DFT results

Q: What does r²SCAN give for CaMg9Ga3 (C2/m)?
A: The mean atomic volume is 21.7 Å³ per atom.

Task: estimate the r2SCAN+U result for Na2PbNiO4 (P2/m).
Answer: mean atomic volume 11.9 Å³ per atom

Task: estimate the PBEsol result for Sr3BaS4 (P4/mmm).
Answer: mean atomic volume 28.0 Å³ per atom

Task: estimate the r²SCAN result for PrAg2In (Fm-3m).
Answer: mean atomic volume 22.6 Å³ per atom
When it is measured, the volume is 22.13 Å³/atom (diffraction).

Task: estimate the r2SCAN+U+rVV10 result for Tl2MnBr4 (P2_1/m).
Answer: mean atomic volume 32.9 Å³ per atom

Task: estimate the r2SCAN+rVV10 result for Cu2TlAs (I-42d).
Answer: mean atomic volume 20.9 Å³ per atom

Q: What does PBEsol give for HfTa3Nb4 (I4_1/amd)?
A: The mean atomic volume is 17.9 Å³ per atom.

Q: What does r2SCAN+rVV10 give for La8AsP3Se4 (R-3m)?
A: The mean atomic volume is 28.1 Å³ per atom.

Task: estimate the r²SCAN result for Sc2InSi2 (P4/mbm).
Answer: mean atomic volume 18.7 Å³ per atom

Task: estimate the PBEsol+SOC result for HfTiNbSn (P4mm) (-0.8% biaxial strain in the (001) plane).
Answer: mean atomic volume 18.8 Å³ per atom

Q: What does r²SCAN give for YMnFeSi2 (I-4m2)?
A: The mean atomic volume is 15.9 Å³ per atom.

Q: What does r²SCAN give for VAlGe (P3_212)?
A: The mean atomic volume is 14.6 Å³ per atom.

Q: What does r²SCAN give for VMoSiGe3 (Cm)?
A: The mean atomic volume is 14.3 Å³ per atom.

Task: estimate the GAM result for HfRuRhIn (P-43m) (+1.5% biaxial strain in the (111) plane).
Answer: mean atomic volume 17.4 Å³ per atom

Task: estimate the r2SCAN+rVV10 result for Ba3InN (C2/m).
Answer: mean atomic volume 35.2 Å³ per atom

Q: What does r²SCAN give for MgWO4 (magnesium tungsten oxide) (I4_1/amd)?
A: The mean atomic volume is 12.7 Å³ per atom.
In the lab, MgWO4 (P2/c) shows a volume of 10.98 Å³/atom (diffraction).

Q: What does LAK give for V2Ir3Ga (P4/mmm)?
A: The mean atomic volume is 14.1 Å³ per atom.

Q: What does r2SCAN+rVV10 give for K3CuAu2Cl9 (P-3m1)?
A: The mean atomic volume is 24.2 Å³ per atom.

Task: estimate the SevenNet-l3i5 (machine-learned potential) result for Sn6CuTeSe (P-6).
Answer: mean atomic volume 26.8 Å³ per atom

Task: estimate the rVV10 result for C6N6O3 (P2_1).
Answer: mean atomic volume 12.7 Å³ per atom

Task: estimate the r2SCAN+SOC result for LaN2 (C2/c).
Answer: mean atomic volume 14.7 Å³ per atom

Q: What does SevenNet-0 (machine-learned potential) give for AgSeO2F (P2_1/m)?
A: The mean atomic volume is 17.2 Å³ per atom.

Q: What does r²SCAN give for Mo2Co3Ir3 (P-6m2)?
A: The mean atomic volume is 13.2 Å³ per atom.

Task: estimate the PBEsol result for Zr3HfSb2As2 (P-6m2).
Answer: mean atomic volume 21.6 Å³ per atom

Q: What does r2SCAN+rVV10 give for Li2Cd(CO3)2 (R-3)?
A: The mean atomic volume is 10.1 Å³ per atom.

Task: estimate the PET-MAD-S 1.6 (machine-learned potential) result for MgNbRuAl (F-43m).
Answer: mean atomic volume 15.5 Å³ per atom

Q: What does r2SCAN+rVV10 give for BaLa4Se6 (Cmcm)?
A: The mean atomic volume is 30.7 Å³ per atom.

Q: What does r2SCAN+rVV10 give for C19H17NO2 (P-1)?
A: The mean atomic volume is 8.7 Å³ per atom.

Task: estimate the r²SCAN result for CuAuAl2S4 (I-42m).
Answer: mean atomic volume 19.5 Å³ per atom

Task: estimate the r²SCAN result for ZrTi2Ni9 (R-3m).
Answer: mean atomic volume 11.9 Å³ per atom

Task: estimate the HSE06+D3 result for MgS (magnesium sulphide) (F-43m).
Answer: mean atomic volume 21.9 Å³ per atom
Measurements on MgS (Fm-3m) find a volume of 17.61 Å³/atom (diffraction).

Q: What does r2SCAN+rVV10 give for Ba2LaNbO6 (I4/m)?
A: The mean atomic volume is 16.0 Å³ per atom.
As measured, Ba2LaNbO6 (C2/m) has a volume of 16.10 Å³/atom (diffraction).